First-principles data

Calculations on TiIrGe [Pnma, No. 62] (element: Ir) with a learned potential, harmonic, at constant volume, without any electrons' part, on a structure that the potential relaxed and DFT didn't yield a harmonic phonon heat capacity at 298 K calculated with a machine-learned potential of 69.6 J/(mol K). With r²SCAN+rVV10, we obtain for amorphous Sn47Ga25Zn23In5 oxide (remark: a learned potential made the glass) a vibrational entropy at room temperature of 2.44 k_B per atom and an E_ZPE of 67.0 meV atom⁻¹. Calculations on Mo6Co7 mu phase with PBEsol+DMFT yield a Sommerfeld parameter γ of 66.34 mJ/(mol K²). With r²SCAN, we obtain for η-Mn3N2 [I4/mmm] a heat capacity at constant pressure (T = 300 K) of 104.0 J/(mol K), a gravimetric heat capacity (T = 300 K) of 0.540 kJ/(kg K) and an electronic contribution to the heat capacity of 1.0 J/(mol K). In experiments on it, the heat capacity is 28.87 cal/(mol K) (η, 298 K, calorimetry). Calculations on Mn2Co3Ga [P-3m1, No. 164] with r²SCAN yield a vib. entropy (50 K) of 5.4 J/(mol K), a vib. entropy (100 K) of 34.8 J/(mol K), a vib. entropy (200 K) of 103.2 J/(mol K), a vib. entropy (298 K) of 154.8 J/(mol K), a vib. entropy (600 K) of 254.4 J/(mol K) and a vib. entropy (1000 K) of 329.4 J/(mol K). Calculations on aluminium hydride (AlH3) [Pnnm, No. 58] with r²SCAN yield a vib. entropy (50 K) of 1.2 J/(mol K), a vib. entropy (100 K) of 6.0 J/(mol K), a vib. entropy (200 K) of 18.4 J/(mol K), a vib. entropy (298 K) of 31.6 J/(mol K), a vib. entropy (600 K) of 68.4 J/(mol K) and a vib. entropy (1000 K) of 107.2 J/(mol K). Experimentally, AlH3 (R-3c) has a standard entropy of 30 J/(mol K) (298.15 K, evaluated compilation). With r²SCAN, we obtain for Rb5F6 [C2/m] a hull distance of 87 meV atom⁻¹, a cohesive energy per atom of 3.38 eV per atom, a total density of states (TDOS) at EF of 1.12 per eV per atom, a Sommerfeld constant without mass enhancement of 29.1 mJ/(mol K²) and a D_calc of 3.30 g cm⁻³. With r²SCAN, we obtain for ordered Ga0.4Al0.6As [Imm2, No. 44] a lowest q = 0 optical phonon frequency ν_opt (minus sign if imaginary) of 70.84 cm^-1, a directionally averaged linear coefficient of thermal expansion (CTE) at room temperature of 4.753 10⁻⁶/K, a thermodynamic Grüneisen parameter γth at room temperature of 0.655, a CP(T = 300 K) of 44.98 J/(mol K) and an entropy at 298.15 K of 58.10 J/(mol K). With r²SCAN, we obtain for Ce2Pt2In [P4/mbm, No. 127] a hull distance of 2 meV atom⁻¹, a cohesive energy per atom of 5.46 eV per atom, a total density of states (TDOS) at EF of 1.26 per eV per atom, a Sommerfeld constant without mass enhancement of 14.90 mJ/(mol K²), a D_calc of 11.08 g cm⁻³ and a formation energy with SOC of -1.092 eV per atom. Calculations on W2Mn4Al3C3 [C2/c, No. 15] with r²SCAN yield a hull distance of 111 meV atom⁻¹, a cohesive energy per atom of 5.33 eV per atom, a total density of states (TDOS) at EF of 0.34 per eV per atom, a Sommerfeld constant without mass enhancement of 9.6 mJ/(mol K²), a D_calc of 7.88 g cm⁻³ and a formation energy with SOC of -0.115 eV per atom. Calculations on Sr4Au3Ge [Pmm2, No. 25] with r²SCAN yield a hull distance of 52 meV atom⁻¹, a cohesive energy per atom of 3.41 eV per atom, a total density of states (TDOS) at EF of 0.71 per eV per atom, a Sommerfeld constant without mass enhancement of 13.36 mJ/(mol K²), a D_calc of 7.14 g cm⁻³ and a formation energy with SOC of -0.744 eV per atom. With r²SCAN, we obtain for HfCu6Zn5 [Cmmm, No. 65] a hull distance of 65 meV atom⁻¹, a cohesive energy per atom of 3.18 eV per atom, a total density of states (TDOS) at EF of 0.25 per eV per atom, a Sommerfeld constant without mass enhancement of 7.1 mJ/(mol K²), a D_calc of 9.29 g cm⁻³ and a formation energy with SOC of -0.086 eV per atom. With PBEsol+DMFT, we obtain for the (11-20) face of Ru2Ni3Cu2 [R-3m, No. 166] (t_film = 3.9 Å) a Sommerfeld parameter γ of 78.82 mJ/(mol K²). With r²SCAN, we obtain for Bi2MgS4 [C2/m] a vib. entropy (50 K) of 35.7 J/(mol K), a vib. entropy (100 K) of 89.6 J/(mol K), a vib. entropy (200 K) of 179.9 J/(mol K), a vib. entropy (298 K) of 242.9 J/(mol K), a vib. entropy (600 K) of 360.5 J/(mol K) and a vib. entropy (1000 K) of 448.7 J/(mol K). Calculations on Ta2Nb2Ir5 [Immm, No. 71] with PBEsol+DMFT yield a Sommerfeld parameter γ of 11.385 mJ/(mol K²). Calculations on Pd3Cd [R-3m, No. 166] with PBEsol+DMFT yield a Sommerfeld parameter γ of 6.328 mJ/(mol K²). Calculations on RuN2 [Pnnm] with r²SCAN yield a vib. entropy (50 K) of 1.5 J/(mol K), a vib. entropy (100 K) of 8.1 J/(mol K), a vib. entropy (200 K) of 25.8 J/(mol K), a vib. entropy (298 K) of 42.9 J/(mol K), a vib. entropy (600 K) of 84.0 J/(mol K) and a vib. entropy (1000 K) of 119.4 J/(mol K). Calculations on CaRuSn [P4/nmm, No. 129] with PBEsol+DMFT yield a Sommerfeld parameter γ of 2.406 mJ/(mol K²). With r²SCAN+rVV10, we obtain for SrMgTe2 [Pnma, No. 62] a vib. entropy (50 K) of 32.4 J/(mol K), a vib. entropy (100 K) of 76.0 J/(mol K), a vib. entropy (200 K) of 134.8 J/(mol K), a vib. entropy (298 K) of 172.8 J/(mol K), a vib. entropy (600 K) of 241.2 J/(mol K) and a vib. entropy (1000 K) of 291.6 J/(mol K). Calculations on ErRuGe [Pnma, No. 62] with r²SCAN yield a hull distance of 47 meV atom⁻¹, a total density of states (TDOS) at EF of 0.75 per eV per atom, a Sommerfeld constant without mass enhancement of 5.28 mJ/(mol K²) and a D_calc of 10.39 g cm⁻³. With r²SCAN, we obtain for TaW2 [Fmmm, No. 69] a hull distance of 51 meV atom⁻¹, a cohesive energy per atom of 8.03 eV per atom, a total density of states (TDOS) at EF of 0.41 per eV per atom, a Sommerfeld constant without mass enhancement of 2.91 mJ/(mol K²), a D_calc of 18.44 g cm⁻³ and a formation energy with SOC of -0.066 eV per atom. With PBEsol+DMFT, we obtain for Co5Al4 [I4/mmm, No. 139] (-4.5% equibiaxial strain in (001)) a Sommerfeld parameter γ of 47.682 mJ/(mol K²). Calculations on L12 Pt3Sn with r²SCAN yield a hull distance of 0.0 meV atom⁻¹, a cohesive energy per atom of 5.47 eV per atom, a total density of states (TDOS) at EF of 0.30 per eV per atom, a Sommerfeld constant without mass enhancement of 2.84 mJ/(mol K²), a D_calc of 17.92 g cm⁻³ and a formation energy with SOC of -0.351 eV per atom. In experiments on it, the formation enthalpy is -200.8 kJ/mol (298 K, direct calorimetry). With r²SCAN, we obtain for Fe3Co4Ge2 [P-3m1, No. 164] a constant-volume heat capacity at 50 K of 30.6 J/(mol K), a constant-volume heat capacity at 100 K of 112.5 J/(mol K), a constant-volume heat capacity at 200 K of 184.5 J/(mol K), a constant-volume heat capacity at 298 K of 205.2 J/(mol K), a constant-volume heat capacity at 600 K of 219.6 J/(mol K) and a constant-volume heat capacity at 1000 K of 222.3 J/(mol K).